phonons alone in PBEsol, at 300 K gives TcSi in P-6m2 an electron λ$_{mfp}$(300 K) of 9.1 nm.
PET-OMAD-S (machine-learned potential) predicts that InAlPSb in P3m1, No. 156 has a cell volume per atom of 27.1 Å³ per atom.
r2SCAN with spin-orbit coupling gives zinc-blende GaSb in F$\bar{4}$3m, No. 216 an E$_{inv}$ (r2SCAN, negative for inverted bands) of 0.30 eV, a spin-orbit splitting of the valence top by r2SCAN of 0.70 eV and a height of the fourfold level over the branch point by r2SCAN of 0.30 eV.
r2SCAN gives the copper telluride Cu$_{2}$Te in P$\bar{3}$m1, No. 164 a cell volume per atom of 19.6 Å³ per atom.
r2SCAN predicts that the lanthanum gold germanide LaAuGe in P$\bar{6}$m2, No. 187 has a cell volume per atom of 24.1 Å³ per atom. In experiments on LaAuGe (P63mc), the volume is 23.45 Å³/atom (diffraction).
r2SCAN+rVV10 predicts that Th2CCl2 in P-3m1 has a density of 7.51 g cm⁻³, an energy relative to the most stable decomposition products of -82 meV atom⁻¹, a cohesive energy E$_{c}$ of 6.32 eV/atom and a D(E$_{F}$) of 0.24 per eV per atom.
PBEsol gives the potassium palladium carbide K$_{2}$PdC$_{2}$ in P$\bar{3}$m1, No. 164 (+0.5% uniaxial strain along [0001]) an average electron effective mass of 0.37 m₀.
HSE06 predicts that the Th-Bi compound Th$_{3}$Bi$_{4}$ in I$\bar{4}$3d, No. 220 has a calculated lowest direct bandgap of 0.55 eV.
PBEsol predicts that the Zr-Al compound ZrAl in R$\bar{3}$m, No. 166 has a magnetic moment per atom of 0.00 μB/atom.
r2SCAN predicts that LiP$_{3}$S$_{2}$ in P2$_{1}$/m, No. 11 has a magnetic moment per atom of 0.00 μB/atom.
r2SCAN+U+rVV10 predicts that the vanadium fluoride VF$_{3}$ in Pnma, No. 62 has a current spin polarization P (maximized over direction) of 0.0 %, a maximum altermagnetic splitting ΔE$_{max}$ of 0.00 eV, an avg. altermagnetic splitting ΔE$_{avg}$ of 0.000 eV and an energy by which the lowest altermagnetic ordering is favored over its best non-AM competitor of -12.4 meV per magnetic atom.
PBE gives the lithium chromium vanadium chloride LiCrVCl$_{6}$ in Fdd2, No. 43 a density of 2.65 g cm⁻³, an energy relative to the most stable decomposition products of 8 meV atom⁻¹ and a cohesive energy E$_{c}$ of 3.53 eV/atom.
r2SCAN gives the lithium arsenide Li$_{3}$As in P6$_{3}$/mmc, No. 194 a cell volume per atom of 15.8 Å³ per atom. Measurements on it find a volume of 16.27 Å³/atom (diffraction).
r2SCAN+rVV10 gives the palladium tantalum selenide PdTa$_{2}$Se$_{6}$ in C2/m, No. 12 a width of the energy window where the principal components of Re ε differ in sign of 0.09 eV, a chroma of 1, a CIELAB lightness of 67, an a* (redness/greenness) of 1, a b* (yellowness/blueness) of -1 and a smallest principal plasma frequency ħω_p of 0.27 eV.
PBE predicts that the lithium cobalt chloride Li$_{2}$CoCl$_{4}$ in Cmmm, No. 65 has a cell volume per atom of 19.5 Å³ per atom.
r2SCAN+rVV10 gives the rhenium chloride Re$_{3}$Cl$_{13}$ in P1, No. 1 a magnetic moment per atom of 0.00 μB/atom.
r2SCAN predicts that Cs$_{2}$SiF$_{6}$ in P$\bar{3}$m1, No. 164 has a density of 4.00 g cm⁻³, an energy relative to the most stable decomposition products of 7 meV atom⁻¹ and a cohesive energy E$_{c}$ of 4.65 eV/atom.
r2SCAN predicts that the Mn-Ir-Ga compound MnIr$_{2}$Ga$_{4}$ in R$\bar{3}$m, No. 166 has a density of 11.25 g cm⁻³, an energy relative to the most stable decomposition products of -43 meV atom⁻¹, a cohesive energy E$_{c}$ of 4.62 eV/atom and a D(E$_{F}$) of 0.25 per eV per atom.
PBE gives the potassium copper hafnium sulfide KCuHfS$_{3}$ in Cmcm, No. 63 a density of 4.77 g cm⁻³, an energy relative to the most stable decomposition products of -79 meV atom⁻¹ and a cohesive energy E$_{c}$ of 4.61 eV/atom.
PBEsol predicts that YCuPb in P63mc has a magnetic moment per atom of 0.00 μB/atom.
LDA gives Hg2PBr in R3m (+3% biaxial strain in the (0001) plane) an electronic DOS in a window of about ±0.2 eV centered on the Fermi energy of 0.102 states/eV per atom, a strain energy of 16.56 meV atom⁻¹ and an average in-plane stress (tensile positive) of 3.051 GPa.
r2SCAN predicts that the titanium tantalum nickel boride Ti$_{3}$Ta$_{2}$Ni$_{2}$B$_{11}$ in Imm2, No. 44 has a shear modulus of elasticity of 162 GPa and a Young's modulus of elasticity of 404 GPa.
PBEsol with the coupling to phonons predicts that Zr4RhCu in I422 has a Sommerfeld constant γ of 34.65 mJ/(mol K²).
PBEsol predicts that GaAlSb2 in R3m has a bulk modulus of 53 GPa.
revTPSS predicts that ordered Cd$_{0.5}$Hg$_{0.5}$Te in R3m, No. 160 (remark: doubtful: so small a gap may close between the k-points) has a calculated E$_{gap}$ of 0.03 eV.
PBE predicts that In$_{2}$AlP$_{2}$As in P3m1, No. 156 has an aggregate shear-wave velocity V$_{S}$ of 2.786 km s⁻¹ and a θ$_{D}$ from the mean sound velocity of 313.9 K.
r2SCAN+rVV10 gives RaBiO$_{2}$Br in C2/m, No. 12 a density of 7.56 g cm⁻³, an energy relative to the most stable decomposition products of 38 meV atom⁻¹ and a cohesive energy E$_{c}$ of 4.37 eV/atom.
r2SCAN+rVV10 predicts that Mg$_{5}$(OH)$_{10}$·18H$_{2}$O in P1, No. 1 has a density of 1.70 g cm⁻³, an energy relative to the most stable decomposition products of 33 meV atom⁻¹ and a cohesive energy E$_{c}$ of 3.79 eV/atom.
PBE gives SrIn2As2 in R-3m a magnetic moment per atom of 0.00 μB/atom.
vdW-DF-cx predicts that rhombohedral Sb in R-3m (+1% biaxial strain in the (0001) plane) has a strain energy of 1.783 meV atom⁻¹ and an average in-plane stress (tensile positive) of 0.942 GPa.
PBEsol predicts that LaRbS2 in R-3m has a second-order elastic constant C$_{13}$ of 24.26 GPa, a second-order elastic constant C$_{33}$ of 61.30 GPa, a second-order elastic constant C$_{44}$ of 22.09 GPa, a ν$_{VRH}$ of 0.261, a polycrystalline longitudinal sound velocity of 4.212 km s⁻¹ and an aggregate shear-wave velocity V$_{S}$ of 2.394 km s⁻¹.
r2SCAN predicts that Ti$_{5}$Al$_{2}$C$_{3}$ MAX phase has a ρ$_{ph}$(300 K) along the most conductive axis of 11.27 uOhm cm, a ratio of the resistivity along the least conductive direction to that along the most conductive of 6.99, a phonon-limited resistivity at 77 K from the Ziman formula (r2SCAN) of 0.96 uOhm cm, a temperature coefficient of resistivity (TCR) due to electron-phonon scattering at room temperature, calculated with r2SCAN of 0.452 % per K, a τ$_{Drude}$ (300 K, r2SCAN) of 26.0 fs and a r2SCAN plasma frequency of 3.45 eV.